Computed values

| Formula | Space group | Case | Method | Remark | Result | experiment |
|---|---|---|---|---|---|---|
| trigonal BaCs$_{2}$Te$_{2}$ (0001) surface | P$\bar{3}$m1 | - | r2SCAN+rVV10 | - | semilocal ionisation potential IP = E$_{vac}$ − E$_{V}$ 2.15 eV; surface electron affinity χ from a semilocal functional -0.16 eV | - |
| tetragonal O$_{4}$SeSr | I4$_{1}$/amd | - | r2SCAN shifted to the HSE06 gap | - | zero-frequency electronic refractive index 1.67; ε$_{inf}$ 2.79; index of refraction at 589 nm 1.69; Δn (long-wavelength limit) 0.058; birefringence value (Δn) at λ = 589 nm 0.060; V-number 59 | - |
| ZrVO4 | I41/a | - | r2SCAN+U and HSE06 | - | ε$_{inf}$ 5.40; ε$_{ion}$ 28.2; RI 2.32; birefringence Δn 0.119; optical reflectivity at photon energies below E$_{g}$ 0.159; electronic polarisability 9.09 Å³ per formula unit | - |
| KMnF3 | Imma | - | r2SCAN+U | - | largest on-site spin moment (sphere-integrated) 4.24 Bohr magnetons; mean spin-splitting energy over the uppermost 1 eV of the occupied bands 0.001 eV; average spin splitting within 1 eV above the conduction band minimum 0.002 eV; energy change from the most favourable altermagnetic order to the most favourable competing order 9.3 meV per magnetic atom | KMnF3 (Pnma): ordered moment = 4.8 μB (for Mn, 10 K, neutron powder diffraction) |
| triclinic AlGaSe$_{2}$Te$_{2}$Zn | P1 | - | r2SCAN+rVV10 | - | formation energy relative to the convex hull 45 meV atom⁻¹; cohesion energy 3.36 eV per atom; density ρ 5.05 g/cc; energy of formation including the spin-orbit interaction -0.661 eV per atom | - |
| monoclinic AlAs$_{2}$Sb | Cm | - | DFT (r2SCAN) | - | wavenumber of the lowest-lying optical phonon at the Brillouin zone centre (negative if imaginary) 81.94 1/cm | - |
| tetragonal Ir$_{2}$Sb$_{2}$TaY | I$\bar{4}$2d | - | DFT (r2SCAN) | - | G 71 GPa; elastic modulus 184 GPa | - |
| trigonal Cl$_{6}$GaLiTh | P$\bar{3}$1c | - | r2SCAN+rVV10 | - | n-type DOS effective mass 31 m_e; electron effective density of states (Nc) at room temperature 4.2e+21 cm^-3; spacing of the two lowest CBs 0.00 eV; m$_{h}$* 0.98 m_e; hole DOS mass m$_{dh}$ 0.93 m_e; valence-band effective DOS at room temperature 2.3e+19 cm^-3 | - |
| hexagonal GaLuO$_{3}$ (20$\bar{2}$1) surface | P6$_{3}$/mmc | - | DFT (r2SCAN) | may be polar | specific surface energy 1.30 J/m^2 | - |
| YPtAg | P-1 | - | DFT (r2SCAN) | - | mean Bader basin volume V$_{Bader}$ of Y 14.7 Å^3; mean Bader basin volume V$_{Bader}$ of Pt 26.1 Å^3; mean Bader basin volume V$_{Bader}$ of Ag 20.6 Å^3 | - |
| Co4Rh5 | I4/mmm | - | DFT (r2SCAN) | - | ε$_{2}$ at 0.5 eV excluding the intraband (Drude) term 169; ε$_{2}$ at 0.75 eV excluding the intraband (Drude) term 89; ε$_{2}$ at 1 eV excluding the intraband (Drude) term 60; ε$_{2}$ at 1.25 eV excluding the intraband (Drude) term 46; ε$_{2}$ at 1.5 eV excluding the intraband (Drude) term 41; ε$_{2}$ at 2 eV excluding the intraband (Drude) term 26 | - |
| monoclinic AgO$_{2}$Pt | P2/m | - | DFT (r2SCAN) | - | max. phonon frequency 665 1/cm; maximum longitudinal phonon frequency at the Gamma point 665 1/cm; average phonon frequency 318 1/cm; Θ$_{D}$ from the first moment of the phonon DOS 611 K; largest phonon band gap 0 1/cm; zero-point vibrational energy 59.2 meV atom⁻¹ | - |
| trigonal CN$_{5}$Nb$_{4}$Ti$_{2}$ | P3m1 | - | PET-OMat-S (machine-learned potential) | - | wavenumber of the lowest-lying optical phonon at the Brillouin zone centre (negative if imaginary) 72.27 1/cm | - |
| Au3SnBi3 | - | (10-11) film, about 14 Å thick (on the ordered crystal's own axes) | DFT-PBEsol | - | unit-cell parameter a 7.496 Å; unit-cell parameter b 7.496 Å; average nearest-neighbor distance 2.809 Å; distance between the outermost atomic planes 11.40 Å | - |
| 6H-Ba$_{3}$O$_{9}$Sb$_{2}$Zn | - | - | DFT (r2SCAN) | - | average on-site harmonic force constant for barium 90 N/m; average on-site harmonic force constant for zinc 115 N/m; average on-site harmonic force constant for antimony 612 N/m; average on-site harmonic force constant for oxygen 178 N/m | - |
| Ba2CuZnO4 | P4/mmm | - | DFT (r2SCAN) | - | energy separation to the next valence band of the same spin 1.18 eV | - |
| VMnSi4 | C2/m | - | DFT (r2SCAN) | - | absolute value of eQV_zz/h at the manganese nucleus 12.9 MHz; highest pure quadrupole resonance frequency of manganese 3.60 MHz | - |
| 3C-CSi | - | zinc interstitial (Zn$_{\mathrm{i}}$), in the growth environment that most promotes this defect | r2SCAN with HSE06 band edges | further charges may be stable | formation energy E$_{f}$ of the defect with charge +2 for a Fermi level at the top of the valence band 3.23 eV; formation energy E$_{f}$ of the defect with charge +1 for a Fermi level at the top of the valence band 5.28 eV; formation energy E$_{f}$ of the defect with charge 0 for a Fermi level at the top of the valence band 7.47 eV | - |
| rhombohedral BBiO$_{3}$ | R3m | - | DFT (r2SCAN) | - | Bi 6s electron count per atom (filled states) 1.8; occupied Bi 6s band centre relative to the VBM -8.20 eV; Bi 6p electron count per atom (filled states) 1.3; occupied Bi 6p band centre relative to the VBM -4.09 eV; B 2p electron count per atom (filled states) 1.0; occupied B 2p band centre relative to the VBM -4.66 eV | - |
| Sr2AgSn8 | P4/mmm | - | DFT (r2SCAN) | - | G 15.1 GPa; elastic modulus 40.9 GPa; lateral contraction ratio ν 0.35; density ρ 6.65 g/cc; bulk modulus 46.1 GPa; universal elastic anisotropy (A$_{U}$) 0.32 | - |
| rhombohedral AlCr$_{3}$S$_{8}$Zn$_{2}$ | R$\bar{3}$m | - | r2SCAN shifted to the HSE06 gap | - | calculated E$_{onset}$ − E$_{g}$ 0.24 eV; direct-transition absorption onset at α = 10 × 10⁴ cm⁻¹ 2.89 eV; optical absorption coefficient for vertical transitions at a wavelength of 589 nm 0.00 per μm; photovoltaic efficiency limit of a 0.5 μm film from direct optical transitions 7.9 % | - |
| tetragonal LaOCl | P4/nmm | holes | HSE06 + spin-orbit coupling | - | Seebeck coefficient at 900 K and a carrier concentration of 1e+18 cm⁻³ 851 μV K⁻¹; Seebeck coefficient at 900 K and a carrier concentration of 1e+19 cm⁻³ 652 μV K⁻¹; Seebeck coefficient at 900 K and a carrier concentration of 1e+20 cm⁻³ 454 μV K⁻¹; Seebeck coefficient at 900 K and a carrier concentration of 1e+21 cm⁻³ 260 μV K⁻¹ | - |
| orthorhombic CoN$_{4}$Zr$_{6}$ | Cmcm | - | hybrid DFT (HSE06) | - | calculated band gap 0.00 eV | - |
| trigonal InSe$_{6}$Ti$_{3}$ | P$\bar{3}$m1 | - | r2SCAN+rVV10 | - | In 5s projected DOS at the Fermi level (states/eV per In atom) 0.084; In 5p projected DOS at the Fermi level (states/eV per In atom) 0.46; Ti 3d projected DOS at the Fermi level (states/eV per Ti atom) 0.82; Se 4p projected DOS at the Fermi level (states/eV per Se atom) 0.082 | - |
| orthorhombic BaCuLaO$_{3}$ | Cmcm | - | DFT (r2SCAN) | - | r2SCAN-calculated gap in the absence of spin-orbit effects 2.62 eV | - |
| cubic Bi$_{2}$Ca$_{6}$NO | Fm$\bar{3}$m | - | DFT (r2SCAN) | - | formation energy from the elements -1.49 eV per atom | - |
| hexagonal Bi$_{2}$O$_{3}$ | P6$_{3}$mc | - | DFT (r2SCAN) | - | max. electronic part of the linear EO coefficient r 2.50 pm/V | - |
| monoclinic Cl$_{4}$F$_{2}$TcTl$_{2}$ | C2/m | - | r2SCAN+rVV10 shifted to the HSE06 gap | - | zero-frequency electronic refractive index 2.08; ε$_{inf}$ 4.33; index of refraction at 589 nm 2.17; Δn (long-wavelength limit) 0.216; birefringence value (Δn) at λ = 589 nm 0.273; V-number 14 | - |
| vacancy-ordered double perovskite Cs2PdBr6 | Fm-3m | - | r2SCAN+rVV10 | - | formation energy relative to the convex hull 0.0 meV atom⁻¹; cohesion energy 2.85 eV per atom; density ρ 4.81 g/cc | - |
| trigonal AuInNi$_{8}$Sn$_{2}$ | P3m1 | P = 16 GPa | DFT-PBEsol | - | calculated band gap 0.00 eV | - |
| Ca3Ag6Sn5 | Immm | - | DFT (r2SCAN) | - | Ag 4d electron count per atom (filled states) 9.8; occupied Ag 4d band centre relative to E$_{F}$ -5.10 eV; Sn 5s electron count per atom (filled states) 1.6; occupied Sn 5s band centre relative to E$_{F}$ -7.46 eV; Sn 5p electron count per atom (filled states) 3.4; occupied Sn 5p band centre relative to E$_{F}$ -2.55 eV | - |
| cubic CoMn (110) surface | Pm$\bar{3}$m | - | DFT (r2SCAN) | - | E$_{ads}$(O) from r2SCAN -1.155 eV | - |